DFT results

As measured, unstrained GaS (P63/mmc) has a volume of 21.57 Å³/atom (diffraction). According to r2SCAN+D3(BJ), rhombohedral GaS (gallium monosulfide) (R-3m) (+1.2% uniaxial strain parallel to [11-20]) has a cell volume per atom of 21.6 Å3/atom.

At the HSE06 with spin–orbit coupling level, hole carriers in monoclinic Zn(HSO4)2 (zinc bisulfate) (P2_1/c) shows a thermopower at 300 K for a doping level of 1e+18 cm⁻³ of 629 μV K⁻¹, a thermopower at 300 K for a doping level of 1e+19 cm⁻³ of 431 μV K⁻¹, a thermopower at 300 K for a doping level of 1e+20 cm⁻³ of 239 μV K⁻¹ and a thermopower at 300 K for a doping level of 1e+21 cm⁻³ of 87 μV K⁻¹.